Computed values

- L12 Ir₃Nb: r²SCAN shear modulus G 223 GPa, modulus of elasticity in tension 548 GPa
- hexagonal TcRe₃ [P6₃/mmc]: r²SCAN density 18.70 g/cm³, ΔE vs. competing phases 3 meV atom⁻¹, cohesive energy (E_coh) 7.22 eV per atom, density of states at the Fermi level 0.78 per eV per atom
- MgCu2Ge [Fm-3m]: r²SCAN density 6.649 g/cm³, ⟨dNN⟩ 2.629 Å, a-axis lattice constant 6.071 Å, avg. NN distance at the Mg site (8 neighbors) 2.629 Å
- tetragonal AlNiIrTa [P4mm]: PBEsol N(E) within ~0.2 eV of EF 0.548 states/eV per atom, mean carrier speed at the Fermi energy 4.924 10⁵ m/s, G_Hill 112.9 GPa, VRH-averaged elastic modulus E 291.5 GPa, C11 372.2 GPa, C12 156.5 GPa
- Y3ScO6 [R-3]: PBE density 4.73 g/cm³, cohesive energy (E_coh) 7.12 eV per atom
- trigonal Mg₂CaCl₆ [P-31m]: HSE06 computed smallest direct band-gap energy Eg,dir 6.76 eV
- Ac2O3 [P-3m1]: DD-r2SCANH with spin-orbit coupling bandgap difference (lowest direct − fundamental, DD-r2SCANH) 0.32 eV
- tetragonal Lu₃CaON₃ [P4/mmm]: r²SCAN density 9.63 g/cm³, ΔE vs. competing phases 38 meV atom⁻¹, cohesive energy (E_coh) 6.35 eV per atom
- monoclinic In₄Y₃N₇ [C2/m]: PET-OMat-S (machine-learned potential) lowest q = 0 optical phonon frequency ν_opt (minus sign if imaginary) 94.14 cm^-1
- Zr3TiO8 [I-42m]: r²SCAN density 5.62 g/cm³, ΔE vs. competing phases 22 meV atom⁻¹, cohesive energy (E_coh) 7.32 eV per atom
- β-brass (ZnCu) [Pm-3m]: r²SCAN volume 12.4 Å3/atom; vs experiment: volume 12.77 Å³/atom (diffraction)
- tetragonal KOH·2H₂O [P4mm], compare: mixture: PBEsol volume calculated with the PBEsol functional 9.07 Å3/atom, E_form at the PBEsol level -1.246 eV per atom; vs experiment: KOH(H2O)2 (phase not stated): formation enthalpy -251.2 kcal/mol (298.15 K)
- Ti2RuMo [P4/mmm]: PBEsol (remark: without LO-TO splitting) highest optical phonon frequency at Γ 331 cm^-1
- WSe2, doped with 10^19.3 cm⁻³ Ta, grown at 650 °C with anion share 0.6: r2SCAN (remark: in holes, at the solubility limit) log10 doping limit (cm⁻³) 20.64
- cubic AgW₃ [Pm-3m]: PBE heat of formation 0.54 eV per atom
- orthorhombic Lu₂CaO₄ [Cmcm]: PBE volume 13.7 Å3/atom; vs experiment: Lu2CaO4 (Pnma): volume 13.29 Å³/atom (diffraction)